DFT results

formula & space group & system & measured & functional & remark & maximum zone-center phonon frequency (no LO-TO splitting) [1/cm] \\
\hline
ScCu5 & F-43m & - & - & hybrid DFT (HSE06) & without LO-TO splitting & 327 \\
Cu2AgF6 & P21/c, no. 14 & - & - & DFT (r2SCAN) & without LO-TO splitting & 526 \\
V3NbPt4 & I4/mmm, no. 139 & - & - & DFT (r2SCAN) & without LO-TO splitting & 263 \\
Tm(SeO3)Cl & Pnma & - & - & DFT (r2SCAN) & without LO-TO splitting & 881 \\
CsHgTlCl6 & P312 & - & - & DFT-PBEsol & without LO-TO splitting & 241 \\
InSbS3 & Cmc21, no. 36 & lattice fixed to that of InSbSe3 & - & rVV10 & without LO-TO splitting & 260 \\
Cu2ZrSc & P4mm, no. 99 & - & - & DFT-PBEsol & without LO-TO splitting & 232 \\
samarium(III) formate & R3m, no. 160 & - & - & DFT (r2SCAN) & without LO-TO splitting & 3052 \\
Cr2GdK2RbO8 & C2, no. 5 & - & - & r²SCAN+U & has imaginary modes; without LO-TO splitting & 948 \\
Cr4MgO8 & R-3m, no. 166 & - & - & r²SCAN+U & has imaginary modes; without LO-TO splitting & 691 \\
Ru4Sr2Ge2AsP & Amm2, no. 38 & biaxially strained by +2% in the (100) plane & - & DFT-PBEsol & without LO-TO splitting & 378 \\
NbTaSnO6 & Cm, no. 8 & biaxially strained by -0.5% in the (001) plane & - & hybrid DFT (HSE06) & without LO-TO splitting & 897 \\
TlNiMg4 & I422, no. 97 & - & - & DFT (r2SCAN) & without LO-TO splitting & 274 \\
SnCaN2 & I-42d, no. 122 & - & - & PET-OMat-S (machine-learned potential) & doubtful: it relaxed to a cell whose proportions differ from the given one's by over 8%; without LO-TO splitting & 615 \\
TiBaAs2 & P63/mmc, no. 194 & - & - & DFT-PBEsol & without LO-TO splitting & 253 \\
Ru2YGeSi & I4mm, no. 107 & biaxially strained by +2% in the (001) plane & - & hybrid DFT (HSE06) & without LO-TO splitting & 381 \\
Al8Pt3CoRu4 & I4/mmm, no. 139 & - & - & PET-OMat-S (machine-learned potential) & without LO-TO splitting & 419 \\
Zn2CdMg2Te5 & I-4m2, no. 119 & - & - & PET-OMAD-S (machine-learned potential) & without LO-TO splitting & 289 \\
SrMgPt2Si2 & P-3m1 & - & - & PET-OMAD-S (machine-learned potential) & without LO-TO splitting & 333 \\
MoNbS4 & Pmmn & - & - & rVV10 & without LO-TO splitting & 398 \\
Ba2NF & R-3m, no. 166 & (0001)-plane biaxial strain: +2.4%, cell clamped out of plane & - & DFT-PBEsol & without LO-TO splitting & 364 \\
Rb2PtSe2 & Immm & - & - & DFT-PBEsol & without LO-TO splitting & 219 \\
GaFeMnV & F-43m, no. 216 & - & - & DFT (r2SCAN) & doubtful; without LO-TO splitting & 251 \\
tantalum phosphide & I41md, no. 109 & - & highest zone-centre phonon 411 cm⁻¹ (single crystal, Raman at room temperature) & PET-MAD-S 1.6+D3(BJ) (machine-learned potential) & without LO-TO splitting & 404 \\